First-principles data

* CrP2O7 (P21): r2SCAN+U volume 12 Å³ per atom
* ZrNiGe (Pnma, #62), ε_[010] = +2%, uniaxial: GGA-PBEsol volume 15 Å³ per atom
* V₂W₄Mo₃ (P3̄m1, #164): r²SCAN volume 15 Å³ per atom
* KV₄O₁₀F (Cmc2₁, #36): r²SCAN volume 15 Å³ per atom
* La3CuGe3 (Imm2): HISS volume 25 Å³ per atom
* LaYO₂I₂ (P4mm, #99): r2SCAN+rVV10 volume 25 Å³ per atom
* ordered InAs₀.₂₅Sb₀.₇₅ (Amm2, #38): optB86b-vdW volume 34 Å³ per atom
* tellurium tetrafluoride (TeF₄) (P2₁2₁2₁, #19): r2SCAN+D4 volume 15 Å³ per atom; vs expt.: volume = 16.07 Å³/atom (diffraction)
* VMo₂N₃ (R32, #155): OFR2 volume 10 Å³ per atom
* MgAgZn (P-6m2): HSE volume 18 Å³ per atom
* Sr2P2S6·10H2O (P-1): r2SCAN+rVV10 volume 12 Å³ per atom; vs expt.: volume = 11.92 Å³/atom (223 K, diffraction)
* Ti₂NbAl₉ (P3̄m1, #164): GGA-PBEsol volume 15 Å³ per atom
* BaGd₂Se₃ (P3̄m1, #164): LDA+U (remark: not the ground state) volume 26 Å³ per atom
* Ti₄Zn (I4/mmm, #139): AM05 volume 16 Å³ per atom
* La₂MnScSe₆ (P2₁/c, #14): r2SCAN+rVV10 volume 25 Å³ per atom
* Os₆AlSi (P4/mmm, #123): LDA volume 14 Å³ per atom
* cubic SrMoO3 (Pm-3m): r²SCAN volume 13 Å³ per atom
* CaAgAs (F4̄3m, #216): B1WC volume 22 Å³ per atom; vs expt.: CaAgAs (P-62m): volume = 21.32 Å³/atom (diffraction)
* MgAlRhO₄ (Imma, #74): r²SCAN volume 10 Å³ per atom
* K2Si2S5 (C2/c): r2SCAN+rVV10 volume 25 Å³ per atom
* orthorhombic silicon disulfide (Ibam, #72): rev-vdW-DF2 volume 24 Å³ per atom; vs expt.: volume = 24.96 Å³/atom (diffraction)
* LaYPtCu (Amm2): HSEsol volume 23 Å³ per atom
* HfZrSb (P4/nmm, #129): r²SCAN volume 22 Å³ per atom
* Ba₂GdInSe₅ (Cmc2₁, #36): LAK volume 32 Å³ per atom; vs expt.: volume = 29.57 Å³/atom (153 K, diffraction)